| Formula | Space group | Case | Functional | Remark | Result | measured |
|---|---|---|---|---|---|---|
| Y6Al2O | Fm-3m | (100) surface | GGA-PBEsol | - | surface energy 1.12 J/m2 | - |
| SrGa<sub>2</sub>Se<sub>4</sub> | Cccm | (0 1 0) face, a half layer of Sr termination above Se | r2SCAN+rVV10 | - | outer atoms move out from slab middle (Sr) -0.58 Å | - |
| pentahydroborite (CaB<sub>2</sub>O(OH)<sub>6</sub>·2H<sub>2</sub>O) | - | - | r2SCAN+rVV10 shifted to the HSE06 gap | - | refractive index at 589 nm (at 40° from c) 1.54; refractive index at 589 nm (at 13° from b) 1.55; refractive index at 589 nm (at 16° from a) 1.56 | - |
| InGa<sub>2</sub>As<sub>2</sub>Sb | Imm2 | (1 0 0) face, film thickness 4.2 Å | DFT-LDA | doubtful: it includes the strain energy of another functional's geometry | surface energy 0.56 J/m2 | - |
| BaAg<sub>2</sub>F<sub>8</sub> | I-4 | - | r²SCAN | - | electron Frohlich coupling 15.6; mean longitudinal polar phonon 25 meV | - |
| Cs<sub>2</sub>PbCl<sub>2</sub>At<sub>2</sub> | I4/mmm | - | HSE12s | - | calculated band gap 2.97 eV | - |
| SrLaMg<sub>2</sub> | P4/mmm | - | r²SCAN | - | resistivity times mean free path along worst axis 48.4 ×10⁻¹⁶ Ω m² | - |
| ordered GeS<sub>0.75</sub>Se<sub>0.25</sub> | I4/mmm | - | HSE | - | calculated band gap 0.00 eV | - |
| Co<sub>3</sub>RuGa<sub>4</sub> | Pmmm | - | r²SCAN | - | energy of formation -0.23 eV/atom | - |
| TlYGeS<sub>4</sub> | P2<sub>1</sub>/m | - | HSE | - | calculated band gap 2.87 eV | - |
| BaCuZn | P-6m2 | - | r²SCAN | - | reflectance (450 nm) 55 %; reflectance (550 nm) 64 %; reflectance (633 nm) 70 %; reflectance (650 nm) 70 % | - |
| MnCo<sub>3</sub> | Pm-3m | - | OFR2 | - | net moment 1.40 μB/atom | Co0.75Mn0.25 (alloy, Fm-3m): saturation moment per atom 0.5 μB (magnetisation) |
| AlF3 | P4/nmm | F vacancy, site 8j at 0.12 0.12 0.09 | r2SCAN with HSE06 band edges | - | unpaired electrons (charge +1) 0.00; unpaired electrons (charge 0) 1; unpaired electrons (charge -1) 0.00 | - |
| Sc3O | P-3m1 | - | SCAN | - | density 3.31 g/cm³; states at Fermi level 0.42 per eV per atom | - |
| CrS<sub>2</sub> | P-3m1 | double counting: fixed, bands: r2scan, kelvin: 600 | r2SCAN+DMFT at 600 K with a fixed double counting, paramagnetic | - | paramagnet's gap by DMFT 0.0 eV; lasting local moment by DMFT 2.29 μB; instantaneous local moment by DMFT 2.79 μB | - |
| Sr<sub>2</sub>P<sub>3</sub> | P2<sub>1</sub>/c | - | r2SCAN+rVV10 | - | distance to the next valence band 0.00 eV | - |
| O<sub>66.67</sub>Si<sub>33.33</sub> glass | - | As<sub>O</sub>, averaged over sites | r²SCAN | the same calculation in HSE06 failed its lab check; a learned potential made the glass | transition level above valence band (+1/0) 1.77 eV; transition level above valence band (0/-1) 4.18 eV | - |
| Ti<sub>6</sub>O | Cmmm | - | r²SCAN | - | elastic constant (C44) 81.3 GPa; elastic constant (C55) 76.8 GPa; elastic constant (C66) 82.1 GPa | - |
| Ir2TaAl | P4/mmm | - | r²SCAN | - | states at Fermi level with spin-orbit coupling 0.39 per eV per atom; cohesive energy with spin-orbit coupling 6.86 eV/atom | - |
| V2WB6 | P6/mmm | - | r²SCAN | - | states at the Fermi level 0.38 per eV per atom | - |
| C<sub>12</sub>H<sub>12</sub>FNO<sub>3</sub> | P-1 | - | r2SCAN+rVV10 | - | bulk over shear modulus 2.33; longitudinal sound speed 3.63 km/s; transverse sound speed 1.90 km/s; mean sound speed 2.12 km/s; Debye temperature 304 K; minimum lattice thermal conductivity 0.96 W/(m K) | - |
| film of TaN(11-20) (P-62m) on tetragonal K<sub>2</sub>HgO<sub>2</sub>(001) | - | - | r2SCAN+rVV10 | - | shortest distance across 2.82 Å | - |
| SrZnTaN<sub>3</sub> | Cc | - | HSE06, of the electrons alone, at long wavelengths | - | birefringence 0.096; refractive index 2.287 | - |
| Ti<sub>2</sub>V<sub>11</sub> | R-3m | - | r²SCAN | - | site moments (Ti) 0.15 μB | - |